* BaSr$_{2}$PdO$_{5}$ in Immm: HSE06 calculated lowest direct bandgap 1.51 eV, calculated E$_{g}$ (with SOC) 1.20 eV, calculated smallest same-k valence-to-conduction gap with SOC 1.53 eV
* 27R-SiC: r2SCAN elastic constant C$_{11}$ 526 GPa, elastic constant C$_{12}$ 110 GPa, elastic constant C$_{13}$ 51.4 GPa, elastic constant C$_{33}$ 576 GPa, elastic constant C$_{44}$ 173 GPa, elastic constant C$_{14}$ 6.0 GPa
* Ag$_{2}$HfWO$_{6}$ in R$\bar{3}$: HSE06 elastic stiffness constant C$_{13}$ 133.4 GPa, elastic stiffness constant C$_{33}$ 269.6 GPa, elastic stiffness constant C$_{44}$ 81.84 GPa, Voigt-Reuss-Hill Poisson ratio ν$_{VRH}$ 0.303, longitudinal sound velocity v$_{l}$ (polycrystalline) 5.542 km/s, transverse acoustic velocity v$_{T}$ in polycrystalline form 2.946 km/s
* RbIrCdIn2 in P4/mmm: r2SCAN Ir 5d partial density of states at the Fermi level per eV per Ir atom 0.29, Cd 4d partial density of states at the Fermi level per eV per Cd atom 0.002, In 5s partial density of states at the Fermi level per eV per In atom 0.012, In 5p partial density of states at the Fermi level per eV per In atom 0.24
* BaNi2V2O8 in R-3, (01-15) surface, ending in O over 2 O: r²SCAN+U outward displacement of the outermost O atoms relative to the slab centre -0.14 Å
* LiCaPuF8 in C2: r2SCAN energy above hull (E$_{hull}$) 48 meV per atom, E$_{coh}$ 4.83 eV/atom, D$_{calc}$ 5.14 g/cm³, formation energy with SOC -3.598 eV/atom
* CuInTeS (010) in Cc, outermost layer InTe, subsurface S: r²SCAN+rVV10 surface energy σ 0.53 J m-2
* Rb$_{2}$LaUTe$_{4}$ in P2/m: HSE06 calculated E$_{gap}$ 1.25 eV
* film of Fe(110) on calcite-type CaCO$_{3}$(10$\bar{1}$4): r²SCAN+rVV10 with HSE06 band edges electron injection barrier 3.45 eV
* BaV$_{12}$S$_{16}$ in Cm: r2SCAN electron m* (∥ c) 4.8 m_0, m$_{e}$* along b 9.4 m_0, effective electron mass along a* 38 m_0
* MgAgIn in I4mm: r2SCAN unscreened plasma frequency 7.02 eV, RMS Fermi velocity 12.5 ×10⁵ m/s, ρ$_{0λ}$ product 13.4 ×10⁻¹⁶ Ω m², minimum plasma energy ħω_p 3.42 eV, plasma frequency along the direction where it is highest 8.25 eV, product of resistivity and electron mean free path along the most favourable axis 9.91 ×10⁻¹⁶ Ω m²
* Sr2SiO4 in I4/mmm: PBEsol min. optical phonon freq. at Γ (imag. as negative) 145.3 cm⁻¹, average ε$_{∞}$ 3.846, long-wavelength refractive index n$_{∞}$ averaged over polarisation directions 1.961, double refraction (n$_{e}$ − n$_{o}$) -0.011 [lab value: Sr2SiO4 (phase not stated): refractive index = 1.732 (at 589 nm, middle principal value)]
* Ge$_{2}$VS$_{7}$ in C2/m: r²SCAN+rVV10 formation energy -0.50 eV/atom
* Er3Al5O12 in Ia-3d: PBE0 (remark: 4f levels left out) calculated E$_{gap}$ 7.22 eV
* V$_{6}$Si$_{2}$O$_{13}$ in P$\bar{1}$: r²SCAN+U shear modulus 73 GPa, Young's modulus 193 GPa
* C$_{7}$H$_{8}$Br$_{2}$Pd in Pnma: r²SCAN+rVV10 DOS effective mass m$_{d}$* of the conduction band 3.0 m_0, electron effective density of states (Nc) at 300 K 1.3e+20 cm^-3, gap to the next-higher conduction band 0.00 eV, hole effective mass 3.2 m_0, DOS effective mass m*$_{DOS}$ (holes) 10 m_0, hole effective density of states (Nv) at 300 K 8e+20 cm^-3
* Sc$_{4}$SiTe$_{3}$ in R$\bar{3}$m: Meep, on r²SCAN extinction ratio of the wire-grid polariser at a wavelength of 365 nm 20.5 dB, wire-grid transmission for the passed polarisation at 365 nm 68 %
* RbPuTiBr6 in Cc: r²SCAN+U+rVV10 shifted to the HSE06 gap static index of refraction (electronic only) 1.84, optical permittivity ε$_{opt}$ 3.37, refractive index at 589 nm 1.67, zero-frequency electronic birefringence Δn(0) 0.128, optical birefringence at 589 nm 0.248, photon energy hν at the 1 per micron onset of direct absorption 1.67 eV
* GaAs(110)/ErPt$_{2}$ interface: r2SCAN energy per unit interface area 0.44 J m-2
* WRu3 in P-6m2: r2SCAN bulk modulus 328 GPa
* Y2Ni2Ge3 in Cmcm: r2SCAN ħω_p (intraband, unscreened) 2.33 eV, lowest principal unscreened plasma frequency 1.94 eV, energy of the lowest-lying plasmon 16.36 eV, percentage of solar radiation absorbed by an opaque slab 49 %, visible light transmittance of a 10 nm film 23 %, hyperbolic window width 0.00 eV
* SrTiF$_{6}$ in Fm$\bar{3}$m, free holes: r²SCAN with spin–orbit coupling (remark: The holes are so heavy that they may hop rather than move in bands, which the calculation assumes) thermoelectric power at 600 K and a carrier density of 1e+18 cm⁻³ 898 uV/K, thermoelectric power at 600 K and a carrier density of 1e+19 cm⁻³ 699 uV/K, thermoelectric power at 600 K and a carrier density of 1e+20 cm⁻³ 501 uV/K, thermoelectric power at 600 K and a carrier density of 1e+21 cm⁻³ 302 uV/K
* BaI$_{2}$ in I4/mmm: PET-OMat-S+D3(BJ) (machine-learned potential) V/N 46.7 Å³ per atom [lab value: BaI2 (Pnma): volume = 42.18 Å³/atom (diffraction)]
* HfRhIn$_{5}$ in P4/mmm: r2SCAN L* (CIELAB colour) 78, CIELAB a* 2, b* value 0.00, C*$_{ab}$ 2
* CsAu$_{2}$P (010) in Cmcm, 7.2 Å film: PBEsol surface energy σ 0.16 J m-2
* SrZnPF in P4/nmm: mBEEF V/N 18.6 Å³ per atom [lab value: volume = 18.31 Å³/atom (diffraction)]
* MoNi in Cmcm: r2SCAN unscreened plasma frequency 5.73 eV, RMS Fermi velocity 4.53 ×10⁵ m/s, ρ$_{0λ}$ product 7.62 ×10⁻¹⁶ Ω m², minimum plasma energy ħω_p 3.89 eV, plasma frequency along the direction where it is highest 6.80 eV, product of resistivity and electron mean free path along the most favourable axis 5.56 ×10⁻¹⁶ Ω m²
* Y$_{2}$Pd$_{2}$Ge$_{3}$ in Cmcm: r2SCAN unscreened plasma frequency 2.65 eV, RMS Fermi velocity 3.51 ×10⁵ m/s, ρ$_{0λ}$ product 27.9 ×10⁻¹⁶ Ω m², minimum plasma energy ħω_p 2.10 eV, plasma frequency along the direction where it is highest 3.48 eV, product of resistivity and electron mean free path along the most favourable axis 18.0 ×10⁻¹⁶ Ω m²
* CdPdF$_{6}$ in R$\bar{3}$, $\mathrm{F_{i}}$: r²SCAN with HSE06 band edges no-phonon line energy for hole trapping by the defect in charge state -1 2.44 eV, relaxation energy E$_{rel}$ (hole capture, initial charge -1) 1.06 eV, photoluminescence peak energy for radiative recombination of a valence-band hole with the defect in charge state -1 1.38 eV, spectral width of the emission at T = 300 K (h⁺ capture, initial q = -1) 0.55 eV
* HgZnS$_{2}$ in Pna2$_{1}$, light: 638, lifetime: 1, gap: HSE06, bands: semilocal, electron mobility: 549, hole mobility: 25: a photovoltaic cell's simulation (drift-diffusion from r²SCAN+rVV10 and HSE06, with an input set by hand) (remark: with an input set by hand) η$_{PV}$ (638 nm laser illumination) 53.6 %, open-circuit voltage under 638 nm laser illumination 1.33 V, short-circuit responsivity under a 638 nm laser 476 mA/W, fill factor under 638 nm laser illumination 85 %
* FrKCl$_{2}$ (11$\bar{2}$0) in R$\bar{3}$m, 9.3 Å film: r²SCAN+D3(BJ) E$_{vac}$ − E$_{VBM}$ 5.83 eV
* Al$_{2}$WO$_{6}$ in P4$_{2}$/mnm: r2SCAN shear modulus 144.3 GPa, Young's modulus 361 GPa